Experimental results

compound, source, unit cell volume
"CaCr2O4 (Pmmn, Z = 4, diffraction)", measured, "330.1 Å³, or 11.79 Å³ per atom"